two-layer pseudowollastonite (CaSiO3) (C2/c) (-1% biaxial strain in the (001) plane) was studied in rigid-ion Morse (force field), where its volume equals 13.3 Å³/atom. In experiments on unstrained CaSiO3 (C2/c), the volume is 13.27 Å³/atom (diffraction).